Computed values

According to r2SCAN+rVV10, C₇H₆BrNO (P2₁/c) has a calculated band gap of 3.07 eV.
According to r2SCAN meta-GGA, AuPt₂PdBa₈ (P2/m) has a resistivity times mean free path along worst axis of 60.4 ×10⁻¹⁶ Ω m².
At the GGA-PBEsol level, GaSr₂BaO (P4/mmm) (remark: without LO-TO splitting) shows a highest zone-center phonon frequency of 229 cm⁻¹.
According to r2SCAN+U, AgCoRhF6 (P312) has an energy above hull of 24 meV/atom and a density of 5.02 g/cm³.
According to r2SCAN+U+rVV10, VLiNa₂Br₆ (R3) has a hole mass (in the ab plane) of 3.9 m_e and a hole mass (along c) of 11 m_e.
According to r2SCAN meta-GGA, SnPdCe (Pnma) has a log moment slope with log volume of 0.66 and a hydrostatic bulk modulus of 81.1 GPa.
According to HSE06 hybrid DFT, CrNaSeS (R3m) has a calculated band gap of 1.83 eV.
According to r2SCAN meta-GGA, Y2Zn7Al (P-4m2) has a wavelength (dip in reflectance) of 440 nm and a reflectance (dip in reflectance) of 45 %.
As measured, Mg2Au (Pnma) has a volume of 19.01 Å³/atom (diffraction). According to r2SCAN meta-GGA, Mg2Au (P4/mmm) has a volume of 18.9 Å³ per atom.
At the r2SCAN+rVV10 level, C15H15NO4S (P-1) shows an energy above hull of 204 meV/atom, a cohesive energy of 4.96 eV/atom and a density of 1.49 g/cm³.
At the HISS level, AlMnB (C2/m) shows a volume of 10.0 Å³ per atom.
At the HSE06 hybrid DFT level, Sb_Te in LaSrSbTe (R3m) shows a transition level above valence band (0/-1) of 0.03 eV and a transition level below conduction band (0/-1) of 0.89 eV.
At the r2SCAN meta-GGA level, Al₂CuNdLa₂O₉ (P3̄c1) (remark: 4f moments left out) shows a largest atomic moment of 1.04 μB, a magnetisation of 0.00 T and a lead of parallel spins over the best other order of -6 meV per magnetic atom.
According to HSE06 hybrid DFT, NbCrSr₂O₆ (Fm3̄m) has a sizes of the largest moments within atomic spheres (Cr) of 2.39 μB.
According to r2SCAN meta-GGA, AlAg₂MgSr (I4̄m2) has a field gradient Vzz (Sr) of 2.32 ×10²¹ V/m², a field gradient's asymmetry (Sr) of 0.00, a quadrupole coupling size (Sr) of 17.1 MHz, a highest NQR line (Sr) of 2.86 MHz, a field gradient Vzz (Mg) of 0.46 ×10²¹ V/m² and a field gradient's asymmetry (Mg) of 0.00.
According to r2SCAN meta-GGA, Zr₃CNS (P3̄m1) has an interband ε2 (3 eV) of 5.9 and an interband ε2 (5 eV) of 7.0.